{"compound": "CuCr2O4H", "space_group": "P-6m2", "method": "r2SCAN+U shifted to the HSE06 gap", "threshold energy for direct absorption of 1 per micrometer [eV]": 3.91, "calculated absorption onset relative to the band gap [eV]": 0.40, "threshold energy for direct absorption of 10 per micrometer [eV]": 3.97, "α_direct at λ = 589 nm [per μm]": 0.00, "η_max of an ideal 0.5 μm thick solar cell (direct transitions only) [%]": 0.1}
{"compound": "Y₄PdSn₃", "space_group": "Pmm2", "method": "r²SCAN", "average Y Bader charge [e]": 1.59, "average Pd Bader charge [e]": -1.79, "average Sn Bader charge [e]": -1.52}
{"compound": "rock-salt MgS", "method": "r²SCAN", "m_e* [m0]": 0.37}
{"compound": "BaPd₃P₂", "space_group": "C2/m", "method": "r²SCAN", "plasma frequency ω_p [eV]": 2.88, "root-mean-square Fermi velocity [×10⁵ m/s]": 3.75, "product of resistivity and mean free path [×10⁻¹⁶ Ω m²]": 23.9, "minimum plasma energy ħω_p [eV]": 2.20, "largest intraband plasma frequency [eV]": 3.65, "resistivity scaling figure of merit ρλ for the best axis [×10⁻¹⁶ Ω m²]": 15.7}
{"compound": "zinc-blende CdS", "method": "HSE06", "lattice constant a [Å]": 5.886, "D_calc [g/cm³]": 4.706, "mean nearest-neighbour distance [Å]": 2.549, "mean Cd–neighbor distance (4 nearest neighbors) [Å]": 2.549, "expt.": "a = 5.832 Å (X-ray diffraction), density = 4.82 g/cm³ (cubic)"}
{"compound": "NbV₃Cr₄Al₄", "space_group": "P3̄m1", "method": "r2SCAN+DMFT at 600 K with a fixed double counting, paramagnetic", "DMFT gap in the paramagnetic phase [eV]": 0.0, "equal-time local moment from DMFT [Bohr magnetons]": 2.87, "DMFT local moment m_loc on long timescales [Bohr magnetons]": 2.22}
{"compound": "La₂FeGa₂Ge₄", "space_group": "I4/mmm", "method": "r²SCAN", "modulus of rigidity (G) [GPa]": 38.4, "Young's modulus E [GPa]": 98.7, "transverse contraction ratio": 0.29, "D_calc [g/cm³]": 6.99, "modulus of hydrostatic compression [GPa]": 76.5, "Ranganathan–Ostoja-Starzewski anisotropy index": 0.01}
{"compound": "La₂ONAt", "space_group": "C2/m", "method": "r2SCAN+rVV10", "electron density-of-states effective mass [m0]": 0.47, "N_c at room temperature [per cm³]": 8e+18, "energy difference between the first and second conduction bands [eV]": 0.80, "valence-band hole effective mass [m0]": 6.3, "hole DOS effective mass [m0]": 11, "300 K effective density of valence-band states N_V [per cm³]": 8.6e+20}
{"compound": "Y₂CN₂O₂", "space_group": "P6₃/mmc", "method": "r²SCAN", "static k value": 11}
{"compound": "GaAlBi₂", "space_group": "I4̄2d", "method": "r2SCAN+rVV10", "bulk modulus B_0 [GPa]": 45}
{"compound": "HoMn₂Ge₂", "space_group": "I4/mmm", "method": "r²SCAN", "width of the spectral range with hyperbolic behavior [eV]": 0.00, "C* value in CIELAB colour space": 1, "L* colour parameter": 73.3, "redness (a*)": -1, "b* component in CIE L*a*b* color space": 1, "lowest of the three principal plasma energies [eV]": 1.63}
{"compound": "Ce₂Pa₂O₇", "space_group": "Fd3̄m", "method": "r2SCAN shifted to the HSE06 gap", "α_direct at λ = 589 nm [per μm]": 28, "η_max of an ideal 0.5 μm thick solar cell (direct transitions only) [%]": 28.7}